Simulation summary

Calculations on elemental chlorine (No. 64) (P = 6 GPa) with DFT (LDA) yield a volume per atom of 18.5 A^3/atom. When Cl (Cmce) at ambient pressure is measured, the volume is 27.53 Å³/atom (22 K, diffraction). Calculations on LaFe2P2 (I4/mmm) with DFT-r2SCAN yield an axial thermal expansivity (1/a)(da/dT) at 300 K of 13.5 ppm/°C, a b-axis CTE at 300 K of 13.5 ppm/°C and a coefficient of thermal expansion (CTE) in the c direction at 300 K of 6.2 ppm/°C. Calculations on HfTiPd (P4/nmm) with DFT-r2SCAN yield a DOS(E_F) of 0.60 per eV per atom. Calculations on Ba2AgB2S6 (C2/m) with DFT (LDA) yield a computed band gap of 0.00 eV. Calculations on p-type conduction in orthorhombic dicalcium stannide with HSE06 + spin-orbit coupling yield a 300 K Seebeck coefficient when doped to 1e+18 carriers per cubic centimeter of 391 μV K⁻¹, a 300 K Seebeck coefficient when doped to 1e+19 carriers per cubic centimeter of 202 μV K⁻¹ and a 300 K Seebeck coefficient when doped to 1e+20 carriers per cubic centimeter of 66 μV K⁻¹. With r²SCAN+rVV10 with HSE06 band edges, we obtain for a hafnium trisulfide (001) [P2₁/m]/zirconia(110) [Pca2₁] heterostructure a valence band lineup (HfS₃ measured from ZrO₂) of -0.14 eV and a conduction band lineup (HfS₃ measured from ZrO₂) of -3.70 eV. Calculations on SrZnInGa₂ (No. 44) with DFT-r2SCAN yield a 11 component of the elastic stiffness tensor in Voigt notation of 90.3 GPa, a 12 component of the elastic stiffness tensor in Voigt notation of 32.0 GPa, a 13 component of the elastic stiffness tensor in Voigt notation of 34.7 GPa, a 22 component of the elastic stiffness tensor in Voigt notation of 90.2 GPa, a 23 component of the elastic stiffness tensor in Voigt notation of 33.5 GPa and a 33 component of the elastic stiffness tensor in Voigt notation of 113 GPa. Calculations on mobile electrons in BEL (No. 15) with r²SCAN + spin-orbit coupling yield a 900 K Seebeck coefficient when doped to 1e+18 carriers per cubic centimeter of -776 μV K⁻¹, a 900 K Seebeck coefficient when doped to 1e+19 carriers per cubic centimeter of -577 μV K⁻¹, a 900 K Seebeck coefficient when doped to 1e+20 carriers per cubic centimeter of -379 μV K⁻¹ and a 900 K Seebeck coefficient when doped to 1e+21 carriers per cubic centimeter of -181 μV K⁻¹. With r²SCAN+rVV10, we obtain for SrCa₅Br₁₂ (No. 12) a hull distance of 13 meV/atom, a cohesive energy of the solid of 4.02 eV atom⁻¹ and a D_calc of 3.50 g cm⁻³. With DFT-r2SCAN, we obtain for anhydrous carnotite (KUVO₆) a compression modulus of 39 GPa. Calculations on Fm-3m BaSe(100) on F-43m AlP(110) with r²SCAN+rVV10 with HSE06 band edges yield a valence band lineup (BaSe measured from AlP) of 0.12 eV and a conduction band lineup (BaSe measured from AlP) of 0.52 eV. Calculations on ordered TiSbTe₀.₅Se₀.₅ (No. 44) with PET-OMat-S (machine-learned potential) yield a minimum optical phonon frequency ω_min at the Γ point (imaginary modes negative) of 50.65 cm⁻¹.